DFT results

Calculations on KNaMn2O4 in P21/m with r²SCAN+U+rVV10 yield a max. atomic moment of 3.32 Bohr magnetons, a μ0M of 0.00 T and a ferromagnetic stabilization energy relative to the lowest competing magnetic order of -64.2 meV per magnetic atom.
With r2SCAN, we obtain for Pa3Sb4 in I-43d (remark: the magnetic order is undecided) a max. atomic moment of 0.88 Bohr magnetons, a μ0M of 0.18 T, a Fermi-level spin polarization magnitude of 98 % and a ferromagnetic stabilization energy relative to the lowest competing magnetic order of 2 meV per magnetic atom.
Calculations on Sc2H3 in Pm-3m, #221 with r2SCAN yield a max. atomic moment of 0.15 Bohr magnetons, a μ0M of 0.08 T, a Fermi-level spin polarization magnitude of 5 % and a ferromagnetic stabilization energy relative to the lowest competing magnetic order of 5 meV per magnetic atom.
With r²SCAN+U, we obtain for SrNiSi2O6 in I4/m, #87 a max. atomic moment of 1.62 Bohr magnetons and a μ0M of 0.17 T.
Calculations on Fe4BeB in P4/mcc, #124 with r2SCAN yield a max. atomic moment of 2.56 Bohr magnetons, a μ0M of 1.93 T, a Fermi-level spin polarization magnitude of 28 % and a ferromagnetic stabilization energy relative to the lowest competing magnetic order of 186 meV per magnetic atom.
With r²SCAN+U, we obtain for Mn2CrO4 spinel in Fd-3m, #227 a max. atomic moment of 4.16 Bohr magnetons.
With PBE, we obtain for W2MnB6 in Cmcm a max. atomic moment of 0.58 Bohr magnetons, a μ0M of 0.08 T, a Fermi-level spin polarization magnitude of 14 % and a ferromagnetic stabilization energy relative to the lowest competing magnetic order of 4 meV per magnetic atom.
With r2SCAN, we obtain for MoPO4 in Cmcm, #63 a max. atomic moment of 1.64 Bohr magnetons, a μ0M of 0.00 T and a ferromagnetic stabilization energy relative to the lowest competing magnetic order of -85 meV per magnetic atom.
With r2SCAN, we obtain for Li2MnOS in I212121 a max. atomic moment of 3.79 Bohr magnetons, a μ0M of 0.00 T and a ferromagnetic stabilization energy relative to the lowest competing magnetic order of -183 meV per magnetic atom.
With r²SCAN+rVV10, we obtain for K2CoO3 in C2/m, #12 a max. atomic moment of 2.74 Bohr magnetons, a μ0M of 0.00 T and a ferromagnetic stabilization energy relative to the lowest competing magnetic order of -397 meV per magnetic atom.
Calculations on Ni2B6O11 in P3_121, #152 with r²SCAN+U (remark: the magnetic order is undecided) yield a max. atomic moment of 1.71 Bohr magnetons and a μ0M of 0.32 T.
With r²SCAN+rVV10, we obtain for MnTi2S6 in P-3m1, #164 (remark: the magnetic order is undecided) a max. atomic moment of 3.04 Bohr magnetons, a μ0M of 0.21 T and a ferromagnetic stabilization energy relative to the lowest competing magnetic order of 0.0 meV per magnetic atom.
Calculations on Mn2(BO3)(CO3) in P-1, #2 with r2SCAN yield a max. atomic moment of 4.04 Bohr magnetons, a μ0M of 0.00 T and a ferromagnetic stabilization energy relative to the lowest competing magnetic order of -8.9 meV per magnetic atom.
Calculations on SrFeGaO4 in P2/m with r²SCAN+U+rVV10 (remark: the magnetic order is undecided) yield a max. atomic moment of 3.98 Bohr magnetons, a μ0M of 0.65 T and a ferromagnetic stabilization energy relative to the lowest competing magnetic order of 0.0 meV per magnetic atom.
Calculations on EuF2 (europium difluoride) in P6_3mc, #186 with r2SCAN yield a max. atomic moment of 6.74 Bohr magnetons, a μ0M of 1.70 T and a ferromagnetic stabilization energy relative to the lowest competing magnetic order of 4 meV per magnetic atom.
With r²SCAN+U, we obtain for Ba2La2Co4O11 in Pmmm a max. atomic moment of 2.86 Bohr magnetons, a μ0M of 0.00 T and a ferromagnetic stabilization energy relative to the lowest competing magnetic order of -140 meV per magnetic atom.
Calculations on NiCo(TeO3)2 in P2_1, #4 with r²SCAN+U yield a max. atomic moment of 2.60 Bohr magnetons, a μ0M of 0.08 T and a ferromagnetic stabilization energy relative to the lowest competing magnetic order of -1.7 meV per magnetic atom.
Calculations on Li2FeAuAs2 in P-4m2, #115 with r2SCAN yield a max. atomic moment of 3.21 Bohr magnetons, a μ0M of 0.00 T and a ferromagnetic stabilization energy relative to the lowest competing magnetic order of -237 meV per magnetic atom.
Calculations on Cr2Pd4Ge in I4/mmm with PBE yield a max. atomic moment of 3.09 Bohr magnetons, a μ0M of 0.00 T, a Fermi-level spin polarization magnitude of 0.0 % and a ferromagnetic stabilization energy relative to the lowest competing magnetic order of -475 meV per magnetic atom.
Calculations on FeGe2Se5 in C2221 with r2SCAN yield a max. atomic moment of 3.25 Bohr magnetons, a μ0M of 0.00 T and a ferromagnetic stabilization energy relative to the lowest competing magnetic order of -177 meV per magnetic atom.
With r2SCAN, we obtain for Na4Fe2O5 in C2/m, #12 a max. atomic moment of 3.49 Bohr magnetons, a μ0M of 0.00 T and a ferromagnetic stabilization energy relative to the lowest competing magnetic order of -233 meV per magnetic atom.
Calculations on Fe3Cr3O8 in P-42m, #111 with r²SCAN+U (remark: the magnetic order is undecided) yield a max. atomic moment of 4.00 Bohr magnetons, a μ0M of 0.47 T and a ferromagnetic stabilization energy relative to the lowest competing magnetic order of -51 meV per magnetic atom.
Calculations on Y2In in P63/mmc with r2SCAN yield a max. atomic moment of 0.35 Bohr magnetons.
Calculations on KMo2Se4 in Pmm2, #25 with r2SCAN yield a max. atomic moment of 0.59 Bohr magnetons, a μ0M of 0.00 T and a ferromagnetic stabilization energy relative to the lowest competing magnetic order of -6 meV per magnetic atom.
Calculations on Sr5Gd2Se4S4 in Cmmm, #65 with PBE yield a max. atomic moment of 6.90 Bohr magnetons, a μ0M of 0.00 T and a ferromagnetic stabilization energy relative to the lowest competing magnetic order of -2 meV per magnetic atom.
Calculations on KNiO2 in I-42d, #122 with r2SCAN yield a max. atomic moment of 1.66 Bohr magnetons, a μ0M of 0.00 T and a ferromagnetic stabilization energy relative to the lowest competing magnetic order of -187 meV per magnetic atom.
With HSE06, we obtain for Ti2CuAl in P4/mmm, #123 a max. atomic moment of 0.77 Bohr magnetons and a μ0M of 0.38 T.
Calculations on LiTcN2 in I-42d, #122 with r2SCAN yield a max. atomic moment of 0.24 Bohr magnetons, a μ0M of 0.00 T, a Fermi-level spin polarization magnitude of 0.0 % and a ferromagnetic stabilization energy relative to the lowest competing magnetic order of -5 meV per magnetic atom.
Calculations on Mn2O(CO3) in Cc, #9 with r²SCAN+U yield a max. atomic moment of 4.10 Bohr magnetons, a μ0M of 0.00 T and a ferromagnetic stabilization energy relative to the lowest competing magnetic order of -48 meV per magnetic atom.
Calculations on Ni3ScO3N in Pm-3m with r2SCAN yield a max. atomic moment of 1.48 Bohr magnetons, a μ0M of 0.00 T and a ferromagnetic stabilization energy relative to the lowest competing magnetic order of -223.1 meV per magnetic atom.
With HSE06, we obtain for wurtzite manganese monoxide a max. atomic moment of 4.02 Bohr magnetons, a μ0M of 0.00 T and a ferromagnetic stabilization energy relative to the lowest competing magnetic order of -167 meV per magnetic atom. In experiments on MnO (Fm-3m), the ordered moment is 4.8 μB (for Mn).
With r²SCAN+rVV10, we obtain for spinel Cu2GeO4 a max. atomic moment of 0.67 Bohr magnetons, a μ0M of 0.00 T and a ferromagnetic stabilization energy relative to the lowest competing magnetic order of -21 meV per magnetic atom. In the lab, it shows an ordered moment of 0.89 μB (for Cu, 2 K, neutron powder diffraction).